First-principles data

| compound | symmetry | case | theory | remark | result | measured |
|---|---|---|---|---|---|---|
| KTlSnTe5 | I4/mcm | - | r2SCAN+rVV10 | - | total magnetic moment per atom 0.00 μB per atom | - |
| ZrMoN₂ | P4/nmm | - | DFT-r2SCAN | - | average DOS within approximately ±0.2 eV of the Fermi level 0.673 states/eV per atom | - |
| bismuth monobromide | Cmcm | - | DFT-r2SCAN | - | volume 36.6 Å³/atom | BiBr (C2/m): volume 33.90 Å³/atom (diffraction) |
| scandium monoselenide | Fm-3m | using the ScS cell parameters | MACE-MPA-0 (machine-learned potential) | - | K0 163 GPa | - |
| Ru₂YSi₂ | I4/mmm | - | PET-OMAD-S (machine-learned potential) | - | elastic tensor component C44 69.35 GPa; ν_VRH 0.290; speed of sound (longitudinal, polycrystalline) 5.861 km s⁻¹; speed of sound (shear waves, polycrystal) 3.189 km s⁻¹; Debye characteristic temperature from elastic data 418.4 K | - |
| Co₂ReWSi₂ | Imm2 | - | DFT-r2SCAN | - | formation energy -0.32 eV per atom | - |
| Al₂IrRh | P4/mmm | - | DFT-PBEsol | - | volume 13.3 Å³/atom | - |
| ordered Zn₀.₅Cd₀.₅Te | P-4m2 | - | DFT-PBEsol | without LO-TO splitting | highest-frequency Γ mode without LO–TO splitting 173 cm⁻¹ | - |
| HfSiC₂ | P3m1 | - | HSE06@PBE | - | computed bandgap energy 1.39 eV | - |
| LuPd2Si2 | I4/mmm | - | DFT-r2SCAN | - | formation energy -0.91 eV per atom | - |
| SnTiO₄ | P2/c | - | DFT-r2SCAN | - | ε_inf 5.28; wavenumber of the lowest optical phonon at the Γ point 143 cm⁻¹; frequency of the highest optical mode at the Γ point (LO–TO splitting included) 792 cm⁻¹ | - |
| Rh₃TeS | P4mm | - | DFT-r2SCAN | - | computed bandgap energy 0.00 eV | - |
| cubic perovskite cesium cadmium fluoride | - | (001) in-plane biaxial strain of +2%, no out-of-plane cell relaxation | DFT-PBEsol | doubtful | direction-averaged hole mass mh (harmonic mean) 0.970 m0 | - |
| La4Pt3 | I-43d | - | PBEsol, Reuss's bound at 300 K | - | PBEsol-calculated K_Reuss at 300 K 65.2 GPa | - |
| Li₂RbF₃ | I4/mmm | - | DFT-r2SCAN | - | computed Eg (direct) 8.40 eV | - |
| Al₃Fe₃O₈ | R-3m | - | DFT-PBE | - | formation energy -2.05 eV per atom | - |
| BiCsO₂ | C2/c | - | DFT-r2SCAN | - | electron effective mass in the lightest direction 0.91 m0; heaviest principal electron mass 1.59 m0; electron effective mass for density of states calculations 1.67 m0; energy separation to the next conduction band at the CBM 0.81 eV; smallest vertical gap to the next band up among states near the conduction band edge 0.69 eV; hole effective mass in the lightest direction 1.31 m0 | - |
| AlInO₃ | R-3c | - | MACE-MPA-0+D3(BJ) (machine-learned potential) | - | elastic tensor component C44 86.64 GPa; ν_VRH 0.365; speed of sound (longitudinal, polycrystalline) 6.481 km s⁻¹; speed of sound (shear waves, polycrystal) 2.992 km s⁻¹; Debye characteristic temperature from elastic data 465.2 K | - |
| barium tellurite | P2₁/m | - | HSEsol | - | computed bandgap energy 3.74 eV | optical gap 3.8 eV (from a Tauc plot for direct transitions, at an unstated temperature, by diffuse reflectance, on a powder) |
| BeCuMg | P4₁22 | - | DFT-r2SCAN | - | crystal density 4.22 g/cm³; ΔE vs. competing phases 18 meV atom⁻¹; atomization energy per atom 3.24 eV per atom; total density of states (TDOS) at EF 0.26 per eV per atom | - |
| Fe7TiO12 | Cm | - | r2SCAN+U | - | min(E_non-FM) − EFM -131 meV per magnetic atom | - |
| AgSrP | P6₃/mmc | - | DFT (LDA) | - | volume 21.8 Å³/atom | volume 23.09 Å³/atom (diffraction) |
| FeAg₂SiS₄ | Pc | - | DFT-r2SCAN | - | computed bandgap energy 0.84 eV | - |
| MoAlLa₂O₆ | P2₁/c | - | DFT-r2SCAN | - | total magnetic moment per atom 0.30 μB per atom | - |
| BiAcO₂Se | I4mm | - | DFT-r2SCAN | - | total magnetic moment per atom 0.00 μB per atom | - |
| RaHCl | P4/nmm | - | DFT (LDA) | - | computed Eg (direct) 3.00 eV | - |
| YRhH3 | Pm-3m | - | linear response in PBEsol | - | total EPC strength 0.53 | - |
| CsCl-type ruthenium monosilicide | Pm-3m | uniaxial ε_[110] = +1.5%, ε⊥ = 0 | DFT-PBE | without LO-TO splitting | highest-frequency Γ mode without LO–TO splitting 226 cm⁻¹ | - |
| Nb₂SrO₄ | Pbcm | - | r2SCAN, averaged at 300 K | - | average effective mass of holes 0.69 m0 | - |
| Be₈SiAs₄ | I4/m | - | DFT-r2SCAN | - | volume 14.4 Å³/atom | - |
| half-Heusler NiScSb | - | - | DFT-HSE06 | - | computed Eg (direct) 1.57 eV | - |
| Hg₃SiS₂F₆ | P-3m1 | - | vdW-DF-cx | - | formation energy -1.81 eV per atom | - |